DFT results

[r2SCAN] FeAu2 (I4/mmm): magnetic moment = 0.0 μ_B/atom
[r2SCAN] Zn6Ag12Mg (R-3): partial DOS of Ag 4d states at E_F per eV and Ag atom = 0.036, partial DOS of Zn 3d states at E_F per eV and Zn atom = 0.005
[PBEsol+SOC] Fe3CoMnNi (P4mm), +1.6% biaxial strain in the (001) plane, other dimensions held: mean density of states in a window of roughly ±0.2 eV centred on E_F = 1.327 states/eV per atom, max. atomic spin moment m_s = 2.776 μ_B, magnitude of the largest atomic orbital magnetic moment = 0.070 μ_B
[r2SCAN] NbCoSi2 (P4/nmm) (remark: without LO-TO splitting): maximum zone-center phonon frequency (no LO-TO splitting) = 429 1/cm
[r2SCAN+rVV10 with HSE06 band edges] 2H-tungsten disulphide (P6_3/mmc), arsenic-on-sulfur substitution (As_{S}), optimal growth conditions for forming the defect: defect formation energy of the 0 charge state for E_F at the valence band edge = 0.91 eV, defect formation energy of the -1 charge state for E_F at the valence band edge = 1.00 eV
[r2SCAN+U+rVV10 shifted to the HSE06 gap] Cs2InTiI6 (C2/m): real part of the refractive index at 589 nm with the electric field 6° off the a axis = 2.03, refractive index at 589 nm nearly normal to the ac plane = 2.11, refractive index at 589 nm normal to the ab plane = 2.44
[PET-OMat-S (machine-learned potential)] CuAu-type copper indium disulfide (remark: without LO-TO splitting): maximum zone-center phonon frequency (no LO-TO splitting) = 289 1/cm; vs measured: CuInS2 (I-42d): highest zone-centre phonon 328 cm⁻¹ (infrared spectroscopy)
[r2SCAN] MgPaUO6 (P-31c): electric field gradient V_zz at Mg = 0.27 ×10²¹ V/m², quadrupole asymmetry parameter for magnesium = 0.00, magnitude of the Mg quadrupole coupling constant = 1.28 MHz, highest Mg NQR frequency = 0.384 MHz, electric field gradient V_zz at O = -2.01 ×10²¹ V/m², quadrupole asymmetry parameter for oxygen = 0.57
[r2SCAN] Ca2Au3InAl4 (P-4m2): electric field gradient V_zz at Ca = 1.51 ×10²¹ V/m², quadrupole asymmetry parameter for calcium = 0.14, magnitude of the Ca quadrupole coupling constant = 1.49 MHz, highest Ca NQR frequency = 0.319 MHz, electric field gradient V_zz at In = -10.0 ×10²¹ V/m², quadrupole asymmetry parameter for indium = 0.00
[HSE06] Ge5S4Se (R-3m): E_f = -0.1 eV/atom
[r2SCAN] Ir3Nd2Ge5 (Ibam): incompressibility = 148 GPa
[r2SCAN] Pt5Pd6Mg (Cmmm): real part of the dielectric constant at a wavelength of 633 nm = -19, imaginary part of the relative permittivity at 633 nm = 19
[HISS] PdNb (Pmma): lowest zone-center optical phonon frequency (negative if imaginary) = 12.02 1/cm
[HSE06] ScY3O6 (R-3), zirconium-on-scandium substitution (Zr_{Sc}), Wyckoff site 3b, x = 0, y = 0, z = 0.5: spectral width of the emission at room temperature (h⁺ capture, initial q = 0) = 0.73 eV
[PBEsol] TiPt8 (I4/mmm): mean density of states in a window of roughly ±0.2 eV centred on E_F = 0.905 states/eV per atom
[r2SCAN+rVV10] BiFr4SbCl12 (P4/mmm), Sb-121 Moessbauer spectrometry: Sb Mössbauer shift δ (w.r.t. InSb) = 4.26 mm/s, antimony nuclear quadrupole coupling e²Qq = 0.78 mm/s, electric field gradient V_zz at Sb = -1.77 ×10²¹ V/m², quadrupole asymmetry parameter for antimony = 0.00